{"formula": "C7H10O5", "sg": "P1", "xc": "r2SCAN+rVV10", "isochoric heat capacity (50 K) [J/(mol K)]": 44, "isochoric heat capacity (100 K) [J/(mol K)]": 77, "isochoric heat capacity (200 K) [J/(mol K)]": 125, "isochoric heat capacity (298 K) [J/(mol K)]": 180, "isochoric heat capacity (600 K) [J/(mol K)]": 323, "isochoric heat capacity (1000 K) [J/(mol K)]": 420}
{"formula": "TiNb₂C₂ (titanium niobium carbide)", "sg": "Immm", "xc": "PBEsol+DMFT", "electronic heat capacity coefficient γ [mJ/(mol K²)]": 5.980}
{"formula": "B20 PtAl", "sg": "P213", "experiment": "Sommerfeld coefficient 0.86 mJ/(mol K²) (roughly, at low temperatures, from the heat capacity, on a single crystal), density 12.8 g/cm³ (X-ray), formation enthalpy -47.95 kcal/mol (298 K)", "xc": "DFT (r2SCAN)", "energy above hull [meV/atom]": 0.0, "cohesive energy [eV/atom]": 5.75, "states at Fermi level [per eV per atom]": 0.14, "unenhanced Sommerfeld coefficient [mJ/(mol K²)]": 0.68, "density [g/cm³]": 12.7, "formation energy with spin-orbit coupling [eV/atom]": -1.079}
{"formula": "(010) intermetallic Ti₆VRh₅ surface", "sg": "Cmmm", "case": "6.4 Å film", "xc": "PBEsol+DMFT", "electronic heat capacity coefficient γ [mJ/(mol K²)]": 43.28}
{"formula": "HfTi2Ir3", "sg": "P4/mmm", "xc": "DFT (r2SCAN)", "energy above hull [meV/atom]": 48, "cohesive energy [eV/atom]": 7.14, "states at Fermi level [per eV per atom]": 0.67, "unenhanced Sommerfeld coefficient [mJ/(mol K²)]": 9.42, "density [g/cm³]": 15.1, "formation energy with spin-orbit coupling [eV/atom]": -0.946}
{"formula": "intermetallic Y₆Ag₂Zn", "sg": "Immm", "xc": "DFT (r2SCAN)", "energy above hull [meV/atom]": 58, "cohesive energy [eV/atom]": 3.73, "states at Fermi level [per eV per atom]": 0.94, "unenhanced Sommerfeld coefficient [mJ/(mol K²)]": 19.98, "density [g/cm³]": 5.52}
{"formula": "intermetallic Mg₅Zn₁₂Al₂", "sg": "C2/m", "xc": "DFT (r2SCAN)", "energy above hull [meV/atom]": 108, "cohesive energy [eV/atom]": 1.78, "states at Fermi level [per eV per atom]": 0.29, "unenhanced Sommerfeld coefficient [mJ/(mol K²)]": 13.1, "density [g/cm³]": 5.02}
{"formula": "amorphous Ge23As7Se39S31", "xc": "r2SCAN+rVV10", "remark": "a learned potential made the glass", "vibrational entropy at 300 K [k_B per atom]": 4.37, "zero-point energy [meV/atom]": 34.4}
{"formula": "Ta₂Ge (tantalum germanide)", "sg": "I4/mcm", "xc": "DFT (PBEsol)", "lowest optical phonon at the zone centre (negative if imaginary) [cm⁻¹]": 76.50, "mean linear thermal expansion coefficient at 300 K [10⁻⁶/K]": 6.636, "mean Grüneisen parameter at 300 K": 1.780, "heat capacity at constant pressure at 300 K [J/(mol K)]": 72.60, "entropy at 298.15 K [J/(mol K)]": 103.89}
{"formula": "Ba₃OTe₂", "sg": "Pnma", "xc": "r2SCAN+rVV10", "isochoric heat capacity (50 K) [J/(mol K)]": 79.8, "isochoric heat capacity (100 K) [J/(mol K)]": 117.0, "isochoric heat capacity (200 K) [J/(mol K)]": 138.6, "isochoric heat capacity (298 K) [J/(mol K)]": 144.0, "isochoric heat capacity (600 K) [J/(mol K)]": 148.2, "isochoric heat capacity (1000 K) [J/(mol K)]": 149.4}
{"formula": "intermetallic Ca₂Ni₁₆Ga", "sg": "R3m", "xc": "DFT (r2SCAN)", "energy above hull [meV/atom]": 29, "cohesive energy [eV/atom]": 4.37, "states at Fermi level [per eV per atom]": 1.02, "unenhanced Sommerfeld coefficient [mJ/(mol K²)]": 45.6, "density [g/cm³]": 7.63}
{"formula": "MoW3O6", "sg": "R3", "xc": "PBEsol+DMFT", "electronic heat capacity coefficient γ [mJ/(mol K²)]": 1.49}